amorphous B50Si50 oxynitride with 15% N by r²SCAN+rVV10 (remark: a learned potential made the glass; the cells have voids) -> phonon entropy at 300 K 1.58 k_B per atom, zero-point energy (ZPE) 118 meV per atom
Sr3Cu4Zn2 intermetallic (C2/m, monoclinic) by DFT (r2SCAN) -> energy above the ground-state hull 25 meV per atom, cohesive energy of the solid 2.78 eV per atom, DOS at the Fermi level 0.56 per eV per atom, band value of the electronic specific heat coefficient 11.79 mJ/(mol K²), mass per unit volume 5.39 g/cc
SrMgGe (Pnma) by DFT (r2SCAN) -> lowest optical phonon frequency at Γ (imaginary shown as negative) 80.37 cm^-1, direction-averaged CLTE at 300 K 16.41 10⁻⁶/K, Grüneisen constant γ at 300 K 1.382, CP(T = 300 K) 72.75 J/(mol K), entropy at 298.15 K 107.61 J/(mol K)
LaRu2GeAs (I4mm, tetragonal) by DFT (r2SCAN) -> energy above the ground-state hull 15 meV per atom, cohesive energy of the solid 5.48 eV per atom, DOS at the Fermi level 0.46 per eV per atom, band value of the electronic specific heat coefficient 5.45 mJ/(mol K²), mass per unit volume 8.66 g/cc
Bi6SbO12 (R-3, rhombohedral) by DFT (r2SCAN) -> energy above the ground-state hull 56 meV per atom, cohesive energy of the solid 3.93 eV per atom, DOS at the Fermi level 0.49 per eV per atom, band value of the electronic specific heat coefficient 22.0 mJ/(mol K²), mass per unit volume 8.98 g/cc, heat of formation with spin-orbit effects included -1.132 eV per atom
PtPd2Tl intermetallic (P4/mmm, tetragonal) by PBEsol+DMFT -> electronic heat capacity coefficient 6.268 mJ/(mol K²)
TiCo7Ni intermetallic (Imm2, orthorhombic) by PBEsol+DMFT -> electronic heat capacity coefficient 99.09 mJ/(mol K²)
CoRhSb2 (cobalt rhodium antimonide) (Pnnm, orthorhombic) by DFT (r2SCAN) -> energy above the ground-state hull 128 meV per atom, cohesive energy of the solid 4.07 eV per atom, DOS at the Fermi level 0.51 per eV per atom, band value of the electronic specific heat coefficient 4.76 mJ/(mol K²), mass per unit volume 9.26 g/cc, heat of formation with spin-orbit effects included -0.245 eV per atom
LuNbO3 (lutetium niobium oxide) (Pbcm, orthorhombic) by PET-MAD, harmonic, at constant volume, on a structure that the potential relaxed and DFT didn't -> lattice specific heat Cv at 298 K (harmonic phonons, ML potential) 97.0 J/(mol K)
W3Cr5 intermetallic (Amm2, orthorhombic) by DFT (r2SCAN) -> energy above the ground-state hull 163 meV per atom, cohesive energy of the solid 5.00 eV per atom, DOS at the Fermi level 0.21 per eV per atom, band value of the electronic specific heat coefficient 4.00 mJ/(mol K²), mass per unit volume 12.14 g/cc, heat of formation with spin-orbit effects included 0.171 eV per atom
63.9Al2O3–36.1ZrO2 glass (mol%) by r²SCAN+rVV10 (remark: a learned potential made the glass) -> phonon entropy at 300 K 1.72 k_B per atom, zero-point energy (ZPE) 85.5 meV per atom
Hf2Nb2Pd intermetallic (I4/mmm, tetragonal) by DFT (r2SCAN) -> energy above the ground-state hull 0.0 meV per atom, cohesive energy of the solid 6.26 eV per atom, DOS at the Fermi level 0.81 per eV per atom, band value of the electronic specific heat coefficient 9.60 mJ/(mol K²), mass per unit volume 11.56 g/cc, heat of formation with spin-orbit effects included -0.326 eV per atom
CaMo6Te6 (calcium molybdenum telluride) (P-6, hexagonal) by r²SCAN+rVV10 -> energy above the ground-state hull 1 meV per atom, cohesive energy of the solid 4.59 eV per atom, DOS at the Fermi level 0.15 per eV per atom, band value of the electronic specific heat coefficient 4.5 mJ/(mol K²), mass per unit volume 6.96 g/cc, heat of formation with spin-orbit effects included -0.483 eV per atom
MgS (R3m) by DFT-PBEsol -> direction-averaged CLTE at 300 K 4.915 10⁻⁶/K, Grüneisen constant γ at 300 K 0.531, CP(T = 300 K) 43.96 J/(mol K), entropy at 298.15 K 51.08 J/(mol K) [experiment: MgS (Fm-3m): heat capacity = 45.6 J/(mol K) (298.15 K, evaluated compilation), standard entropy = 12.03 cal/(mol K) (298 K); MgS (cubic, Fm-3m): linear thermal expansion coefficient = 14.6 10⁻⁶/K]
Ca4Rh3 intermetallic (C2/c, monoclinic) by DFT (r2SCAN) -> energy above the ground-state hull 20 meV per atom, cohesive energy of the solid 3.88 eV per atom, DOS at the Fermi level 0.66 per eV per atom, band value of the electronic specific heat coefficient 10.92 mJ/(mol K²), mass per unit volume 4.55 g/cc
double perovskite NaNd2IrO6 by DFT (r2SCAN) -> lattice vibrational entropy at 50 K 18 J/(mol K), lattice vibrational entropy at 100 K 61 J/(mol K), lattice vibrational entropy at 200 K 148 J/(mol K), lattice vibrational entropy at 298 K 221 J/(mol K), lattice vibrational entropy at 600 K 374 J/(mol K), lattice vibrational entropy at 1000 K 497 J/(mol K)